First-principles data

According to rev-vdW-DF2, Nb2W5Mo5 (space group C2/m, no. 12) has a DOS near EF (about ±0.4 eV) of 0.483 states/eV per atom. In the lab, Mo (Im-3m) shows a shear modulus of 126 GPa (polycrystal, 293 K), a Young's modulus of 317 GPa (bcc, 294 K), a C11 of 465 GPa (body-centered cubic, quoted earlier experiment), a C12 of 163 GPa (body-centered cubic, quoted earlier experiment) and a C44 of 109 GPa (bcc, single crystal, 300 K). At the LDA level, bcc molybdenum shows a DOS near EF (about ±0.4 eV) of 0.670 states/eV per atom, a GH of 131.1 GPa, a VRH-averaged elastic modulus E of 341.7 GPa, a single-crystal elastic constant C11 of 512.0 GPa, a single-crystal elastic constant C12 of 179.0 GPa and a single-crystal elastic constant C44 of 111.6 GPa. At the PBEsol level, NaCl-type gallium(II) telluride shows a DOS near EF (about ±0.4 eV) of 0.364 states/eV per atom. According to LAK, Ti3NbAl12 (space group Im-3m, no. 229) has a DOS near EF (about ±0.4 eV) of 0.526 states/eV per atom. According to HSE06, Ga6AsP2Sb3 (space group C2/m, no. 12) has a DOS near EF (about ±0.4 eV) of 0.358 states/eV per atom. According to r2SCAN, Al4Hf2NbC6 (space group R-3m) has a DOS near EF (about ±0.4 eV) of 0.174 states/eV per atom. According to r2SCAN+SOC, Pd2Ag2Zn (space group I4/mmm, no. 139) has a DOS near EF (about ±0.4 eV) of 0.245 states/eV per atom. According to HSE06, a nanosheet of LaTe2S has a DOS near EF (about ±0.4 eV) of 0.141 states/eV per atom. According to OFR2, a neutral platinum monovacancy (V_Pt) in Mo6PtAg (space group Pm-3, no. 200) (32-atom host supercell) has a DOS near EF (about ±0.4 eV) of 0.913 states/eV per atom. According to TM, Sc6Se3TeO2 (space group C2/m, no. 12) has a DOS near EF (about ±0.4 eV) of 0.548 states/eV per atom. According to HSE06, a neutral B interstitial in Ca3Pd2 (space group R-3) (30-atom cell) has a DOS near EF (about ±0.4 eV) of 0.371 states/eV per atom. At the PBEsol level, Mn10PbSi (space group C2/m, no. 12) (remark: doubtful) shows a DOS near EF (about ±0.4 eV) of 1.046 states/eV per atom, a near-EF spin polarization of 7.87 %, a GH of 96.84 GPa, a VRH-averaged elastic modulus E of 250.2 GPa, a highest spin magnetic moment among all atomic sites of 2.768 Bohr magnetons and an isotropic Poisson ratio (VRH) of 0.292. According to PBEsol, MoRu3 (space group P6_3/mmc, no. 194) has a DOS near EF (about ±0.4 eV) of 0.963 states/eV per atom, a GH of 181.4 GPa, a VRH-averaged elastic modulus E of 459.6 GPa, a single-crystal elastic constant C11 of 553.0 GPa, a single-crystal elastic constant C12 of 219.5 GPa and a single-crystal elastic constant C13 of 195.4 GPa. According to MS-PBEl, Ta2W9Mo (space group P-3m1, no. 164) has a DOS near EF (about ±0.4 eV) of 0.384 states/eV per atom. At the r2SCAN level, Hf4Fe3Pt (space group Pmmm) (spins alternating (100) planes) shows a DOS near EF (about ±0.4 eV) of 0.578 states/eV per atom, a highest spin magnetic moment among all atomic sites of 1.464 Bohr magnetons and a total energy with respect to the ferromagnetically initialised solution of 29.17 meV per Fe atom. At the r2SCAN level, MgNbPt2 (space group P4/mmm, no. 123) shows a DOS near EF (about ±0.4 eV) of 0.393 states/eV per atom. At the r2SCAN level, hafnium on the titanium site (Hf_Ti) in Ti2PtCuAl2 (space group P-6m2, no. 187) (1 in every 16 substituted) (remark: doubtful: the cells may differ in a second way, such as a distortion that only some of them made, so their differences needn't come from the stated change) shows a DOS near EF (about ±0.4 eV) of 0.653 states/eV per atom. According to vdW-DF2, neutral antisite aluminum on the indium sublattice (Al_In) (site 2 of 3) in In3Al5N6P2 (space group P3m1, no. 156) (64-atom host supercell) has a DOS near EF (about ±0.4 eV) of 0.060 states/eV per atom. At the OFR2 level, CoPd2 (space group Cmcm) (spins up-down-up-down) shows a DOS near EF (about ±0.4 eV) of 1.193 states/eV per atom, a highest spin magnetic moment among all atomic sites of 1.932 Bohr magnetons and a ΔE with respect to the parallel-spin start of 187.5 meV per Co atom. At the mBEEF level, Co2Pt2Cu5 (space group Imm2, no. 44) shows a DOS near EF (about ±0.4 eV) of 0.610 states/eV per atom, a near-EF spin polarization of -49.96 % and a highest spin magnetic moment among all atomic sites of 2.045 Bohr magnetons. According to PBEsol, Ag3Au5Al6 (space group Amm2, no. 38) (at a pressure of 7.5 GPa) (remark: doubtful) has a DOS near EF (about ±0.4 eV) of 0.183 states/eV per atom. At the LDA level, thortveitite-type copper(II) pyroarsenate (+0.8% axial strain in the [001] direction) (remark: doubtful: the run may have ended in a false, metastable or unconverged electronic or spin state) shows a DOS near EF (about ±0.4 eV) of 0.396 states/eV per atom and a highest spin magnetic moment among all atomic sites of 0.001 Bohr magnetons. According to LDA (VWN), V6RhGa (space group Pm-3) has a DOS near EF (about ±0.4 eV) of 1.151 states/eV per atom. At the r2SCAN level, Ta8Nb2Pd (space group C2/m) (+1.6% uniaxial strain along [010], other dimensions held) shows a DOS near EF (about ±0.4 eV) of 0.940 states/eV per atom, a total energy per atom referenced to zero strain of 3.756 meV per atom and a σ_uniaxial (tensile > 0) of 4.327 GPa.